Within r²SCAN+U, FeTi₃Sn₂(PO₄)₆ [No. 1] is found to have an energy above the convex hull of 5 meV per atom, a ρ of 3.54 g cm⁻³ and a formation energy per atom including spin-orbit coupling of -2.576 eV/atom.
Within DFT-r2SCAN, RhGaSn [No. 216] is found to have a free-carrier plasma energy without interband screening of 7.51 eV, a lowest plasmon excitation energy of 14.39 eV, a plasmonic figure of merit −ε′/ε″ at 633 nm of 0.36, a solar absorptance αs (opaque) of 32 %, a light transmittance τv of a 10 nm layer of 40 % and an average interband dielectric loss factor ε″ over the 800–2500 nm band of 13.
As measured, unstrained HfSiO4 (zircon type (hafnon), I41/amd) has a density of 6.95 g/cm³ (synthetic). As measured, unstrained HfSiO4 (zircon, I41/amd) has a = 6.569, c = 5.967 Å. Within DFT-r2SCAN, zircon-type hafnium silicate (-1% [110] uniaxial strain) is found to have a lattice parameter a of 6.569 Å, a cell parameter along the c axis of 5.979 Å, a ρ of 6.967 g cm⁻³, an average nearest-neighbour interatomic distance of 1.704 Å, a d_min(O–first shell) of 1.622 Å and a d_max from O to its first coordination shell of 1.622 Å.
Within DFT-r2SCAN, NaBi3O2(PO4)2 [P1] is found to have an atomic volume of 14 A^3/atom.
AgInSn [Ima2] was studied in DFT-r2SCAN, where its elastic stiffness C44 equals 13.6 GPa, its elastic stiffness C55 equals 13.7 GPa and its elastic stiffness C66 equals 10.9 GPa.
potassium octafluorotantalate (K₃TaF₈) [No. 186] was studied in DFT-r2SCAN, where its largest electro-optic tensor element rij equals 0.18 pm/V, its largest product of the cubed refractive index and the Pockels coefficient equals 0.56 pm/V and its largest electro-optic n³r normalised to the permittivity along the field equals 0.09 pm/V.
The (100) surface of NiBi4 [P4/nbm] (6.5 Å film) was studied in DFT-HSE06, where its DOS within ~0.2 eV of EF equals 0.477 states/eV per atom.
ScHf₃Co₄ [No. 47] was studied in DFT-r2SCAN, where its elastic stiffness C44 equals 86.6 GPa, its elastic stiffness C55 equals 80.1 GPa and its elastic stiffness C66 equals 79.5 GPa.
Within DFT-r2SCAN, Ti₄Ta₂C₃As₃ [No. 15] is found to have a calculated band gap Eg of 0.0 eV.
Pr₂Mn₃CoGe₄ [No. 115] (double counting: fixed, bands: pbesol, kelvin: 600) was studied in PBEsol+DMFT at 600 K with a fixed double counting, paramagnetic (remark: 4f levels left out; 4f moments left out), where its PM-state E_gap (DMFT) equals 0.0 eV, its maximum persistent local magnetic moment along one axis in the paramagnetic state (DMFT) equals 2.54 μ_B and its maximum root-mean-square z component of the instantaneous local moment in DMFT equals 2.985 μ_B.
Within rVV10, ZrSnSSe₃ [No. 8] is found to have an atomic volume of 26 A^3/atom.
Within DFT-r2SCAN, Mn2Pd8Al [C2/m] (remark: metallic, and in good metals electrons carry most of the heat) is found to have a Pugh ratio (K/G) of 3.09, a longitudinal elastic wave velocity (vl) of 4.82 km/s, a transverse elastic wave velocity vt of 2.29 km/s, an average elastic wave velocity vm of 2.58 km/s, a Debye characteristic temperature of 313 K and a glass limit of κ_lat of 0.87 W m⁻¹ K⁻¹.
C₁₅H₁₀BBrF₂N₂ [No. 2] was studied in r²SCAN+rVV10, where its minimum C–H interatomic distance equals 1.08 Å, its minimum C–N interatomic distance equals 1.34 Å, its nearest-neighbour spacing d(C–C) equals 1.38 Å, its minimum B–F interatomic distance equals 1.39 Å and its minimum C–Br interatomic distance equals 1.90 Å.
Within DFT-r2SCAN, Mg5PdAl [P4/mmm] is found to have a Pd 4d partial density of states at the Fermi level per eV per Pd atom of 0.073 and an Al 3p partial density of states at the Fermi level per eV per Al atom of 0.81.
Within DFT-r2SCAN, Co₄H [No. 164] is found to have a ΔEf of 0.0 eV/atom.
TiCrPt₆ [No. 123] was studied in DFT-r2SCAN, where its wavelength of the dip in reflectivity equals 560 nm and its reflectivity at the dip wavelength equals 59 %.
Within r²SCAN + spin-orbit coupling, NiPdPtCu [P4mm] is found to have a mL(Ni) with spins along the c direction of 0.051 μ_B and a mL(Cu) with spins along the c direction of -0.003 μ_B.
Within DFT-PBEsol, Sr₂Mg₂PdPtSi₄ [No. 21] is found to have an atomic volume of 19 A^3/atom.
FeNi₄ [No. 87] was studied in DFT-r2SCAN, where its average Fe Bader charge equals 0.49 e and its average Ni Bader charge equals -0.12 e.
As measured, Na (Im-3m) has a bulk modulus of 6.4 GPa (298 K, isothermal). Within revPBE, sodium (Na) [No. 229] is found to have a bulk modulus K of 7 GPa.
Within DFT-r2SCAN, Cu2ZnTiS4 [I-42m] is found to have an average phonon frequency of the Cu atoms of 119 cm-1, an average phonon frequency of the Zn atoms of 138 cm-1, an average phonon frequency of the Ti atoms of 259 cm-1 and an average phonon frequency of the S atoms of 265 cm-1.
Within DFT-r2SCAN, Ag2Cr2O7 [P-1] is found to have an effective hole mass along a direction 10 degrees from the crystallographic b axis of 3.6 m_0, a hole effective mass at 3° from the normal to the bc plane of 4.9 m_0 and a hole effective mass at 12° from the normal to the ab plane of 14 m_0.
CoNiPt₆ [No. 123] was studied in DFT-r2SCAN, where its imaginary dielectric function ε2 (interband only) at 3 eV equals 11 and its imaginary dielectric function ε2 (interband only) at 5 eV equals 5.1.
C₁₂H₈Cl₂CoN₄ [No. 43] was studied in r²SCAN+rVV10, where its energy above the convex hull equals 281 meV per atom, its cohesive energy Ec equals 5.15 eV/atom and its ρ equals 1.81 g cm⁻³.
ScRuCo₂C [No. 123] (-2% equibiaxial strain in (001)) was studied in DFT-PBEsol, where its atomic volume equals 11 A^3/atom.
BaTe₃S₆ [No. 36] was studied in r²SCAN+rVV10, where its electron effective mass along the a axis equals 0.38 m_0, its me*[001] equals 0.50 m_0 and its electron mass parallel to the b-axis equals 1.8 m_0.
Experiment gives unstrained CrPt3 (Pm-3m) an ordered moment of 2.88 μB (for Cr, polarized neutron diffraction). L12 CrPt₃ (+0.75% equibiaxial strain in (001)) was studied in DFT-PBEsol, where its DOS within ~0.2 eV of EF equals 1.197 states/eV per atom, its avg. Fermi velocity vF equals 2.949 10⁵ m/s, its spin polarisation near the Fermi level equals 58.16 %, its maximum site-projected spin moment equals 2.697 μ_B, its strain energy Es equals 1.852 meV per atom and its average in-plane stress (tensile positive) equals 2.652 GPa.
LaCuON [No. 129] was studied in r²SCAN + spin-orbit coupling, where its mL(Cu) with spins along the c direction equals 0.056 μ_B, its Cu orbital magnetic moment (spin quantization axis along a) equals 0.018 μ_B and its N orbital magnetic moment (spin quantization axis along a) equals -0.001 μ_B.
Within DFT-HSE06, a (001) surface slab of Ta₂W (around 10 angstroms thick, outermost tantalum swapped out for vanadium) is found to have a DOS within ~0.2 eV of EF of 0.931 states/eV per atom, a spin polarisation near the Fermi level of 15.51 % and a maximum site-projected spin moment of 1.954 μ_B.
The Cl_O defect in YAG (YAG) (at the allowed chemical potentials that minimize its formation energy) was studied in r²SCAN with HSE06 band edges (remark: further charges may be stable), where its formation energy for EF in the middle of the band gap equals 1.38 eV.
Within DFT-r2SCAN, LaPd₂In₅ [No. 71] is found to have a worst-axis ρ0λ of 22.7 ×10⁻¹⁶ Ω m².
Cd₂AlPaO₆ [No. 14] was studied in DFT-HSE06, where its calculated band gap Eg equals 3.6 eV.